DFT results

Crystal  Symmetry  System  Functional  Remark  Result  measured
CoO12Ru2Sr6  C2/m, monoclinic  -  r2SCAN+U  -  elastic constant (C44) 64.4 GPa; elastic constant (C55) 65.4 GPa; elastic constant (C66) 69.0 GPa; elastic constant (C15) -0.1 GPa; elastic constant (C25) -0.5 GPa; elastic constant (C35) 0.2 GPa  -
SrYAgCl6  P-31c  -  r2SCAN+rVV10  -  hole mass (in the ab plane) 19 m_e; hole mass (along c) 24 m_e  -
CuNbSi  P4/nmm, tetragonal  -  r2SCAN meta-GGA  -  nearest neighbours (Cu–Si) 2.38 Å; nearest neighbours (Nb–Si) 2.62 Å  -
CSScY  P63mc, hexagonal  Si(C) defect, substituted fraction x = 1/8  PET-MAD-S 1.6 (machine-learned potential)  -  substitution energy 1.41 eV  -
Sc2Se  P-3m1, trigonal  -  r2SCAN meta-GGA  -  density of states within about 0.2 eV of the Fermi level 0.939 states/eV per atom  -
LiVRhGa  F-43m  -  HSE06 hybrid DFT  -  calculated band gap 1.03 eV  -
Li2O  Fm-3m  -  r2SCANh  -  static dielectric constant 6.9  static permittivity 8.06 (by infrared reflectivity, on a single crystal)
bulk Janus 3R-MoSSe  -  S(Mo) defect, growth conditions giving the lowest defect formation energy  r2SCAN+rVV10 with HSE06 band edges  -  formation energy with Fermi level in mid gap 3.67 eV  -
MnNb4  I4/m, tetragonal  +2% isotropic strain within the (001) plane  GGA-PBEsol  -  volume 16.4 Å³/atom  -
baddeleyite (O2Zr)  -  Mg(Zr)-Ti(Zr)  PBE0  the host may rearrange around Mg_Zr–Ti_Zr(+1)  transition level above valence band (+1/0) 0.74 eV  -
I4InNaTl2  P2/m, monoclinic  -  r2SCAN+rVV10 shifted to the HSE06 gap  -  refractive index at long wavelengths 2.37; electronic permittivity 5.62; refractive index at 589 nm 2.65; birefringence at long wavelengths 0.028; birefringence at 589 nm 0.031; onset of direct absorption at 1 per μm 2.15 eV  -
Sr2SiTe2Se2  P21/m  at 300 K  r2SCAN+rVV10  -  frequency below which heat is carried (50%) 36 cm-1; frequency below which heat is carried (90%) 134 cm-1  -
O8PuSrTe2  C2/m, monoclinic  -  r2SCAN+rVV10 shifted to the HSE06 gap  -  refractive index at long wavelengths 2.00; electronic permittivity 4.00; refractive index at 589 nm 2.06; birefringence at long wavelengths 0.199; birefringence at 589 nm 0.199; Abbe number 20  -
CdTe  -  Na(Cd)-P(Te)  HSE06 hybrid DFT  the host may rearrange around Na_Cd–P_Te(+2); the host may rearrange around P_Te(+1)  binding energy (positive if they attract) (Fermi level at the valence band's top) 0.94 eV  -
AsBeGeP  Cc, monoclinic  calculated at 300 K  r2SCAN meta-GGA  -  cubic forces at classical thermal displacements percent of harmonic 14; four phonon percent of heat carrying phonons scattering 5; tunnelling percent of conductivity 0.00  -
AsB3PSb  Imm2, orthorhombic  -  PET-OMat-S (machine-learned potential)  -  elastic Debye temperature 617.0 K  -
BiRb2Tl  P21/m, monoclinic  -  r2SCAN+rVV10 shifted to the HSE06 gap  -  calculated onset above band gap 0.06 eV; onset of direct absorption at 10 per μm 1.12 eV; direct absorption at 589 nm 32 per μm; efficiency of an ideal solar cell 0.5 μm thick by direct absorption 17.2 %  -
Mo (110) contact to trigonal Si3N4 (10-10)  -  -  r2SCAN+rVV10 with HSE06 band edges  this method failed a lab check: a barrier's change between two metals on one substrate  electron barrier 3.61 eV; hole barrier 2.53 eV  -
CaCdSn  P-62m, hexagonal  -  r2SCAN meta-GGA  -  nearest neighbours (Cd–Sn) 2.92 Å; nearest neighbours (Ca–Sn) 3.26 Å  -
ScPaVO6  C2  -  r2SCAN meta-GGA  -  sizes of spin moments (with spin-orbit coupling, V) 0.75 μB; net spin moment (with spin-orbit coupling) 1.00 μB per formula unit  -
anatase O2Ti  -  Al(Ti) defect, growth conditions giving the lowest defect formation energy  r2SCAN with HSE06 band edges  -  formation energy with Fermi level at valence band top (charge -1) 2.57 eV  -
Mn4O15Sr7  P21/c, monoclinic  -  r2SCAN+U  -  largest atomic moment 2.49 μB; magnetisation 0.00 T; lead of parallel spins over the best other order -25 meV per magnetic atom  -
Mo3VW4  Immm, orthorhombic  -  r2SCAN meta-GGA  -  states at the Fermi level per eV per atom of its element (V 3d) 0.57; states at the Fermi level per eV per atom of its element (W 5d) 0.32; states at the Fermi level per eV per atom of its element (Mo 4d) 0.34  -
film of Ta (111) on Ca5P3O12F (0001)  -  -  r2SCAN+rVV10  this method failed a lab check: work of separation  work of separation 1.35 J/m²  -
Ca2O5Se2Ti2  C2/m, monoclinic  -  r2SCAN meta-GGA  -  energy above hull 102 meV/atom; cohesive energy 5.78 eV/atom; density 3.89 g/cm³  -
CoF6Pd  R-3, rhombohedral  -  r2SCAN+U  -  mean Bader charge (Co) 1.67 e; mean Bader charge (Pd) 1.89 e; mean Bader charge (F) -0.59 e  -
HgSrTe2  I4/mcm, tetragonal  -  G0W0@r2SCAN (with r2SCAN's spin-orbit coupling added)  -  calculated least direct gap by G0W0 with spin-orbit coupling 1.40 eV; calculated excess of the least direct gap over the band gap by G0W0 with spin-orbit coupling 0.14 eV  -
(321) A15 GeMo3 surface  -  -  r2SCAN meta-GGA  -  surface energy 2.66 J/m2  -
NdRuSi2  P21/m, monoclinic  -  r2SCAN meta-GGA  -  permittivity at 633 nm (ε1) 6.4; permittivity at 633 nm (ε2) 14  -
Au2BaMg2  I4/mmm, tetragonal  -  r2SCAN meta-GGA  -  plasma energy 4.7 eV; root mean square Fermi speed 0.72 ×10⁶ m/s; states of both spins at Fermi level 0.41 per eV per atom; electron phonon coupling lambda 0.28; transport electron phonon coupling 0.28; phonon energy below which half of the transport coupling lies 8.1 meV  -
N2SbSnTi4  P-6m2, hexagonal  -  r2SCAN meta-GGA  -  field gradient Vzz (Sn) -28.6 ×10²¹ V/m²; field gradient's asymmetry (Sn) 0.00; field gradient Vzz (Sb) -21.1 ×10²¹ V/m²; field gradient's asymmetry (Sb) 0.00; quadrupole coupling size (Sb) 277 MHz; highest NQR line (Sb) 83.0 MHz  -
InNTiZr  P-3m1, trigonal  -  r2SCAN meta-GGA  -  states at the Fermi level 0.43 per eV per atom  -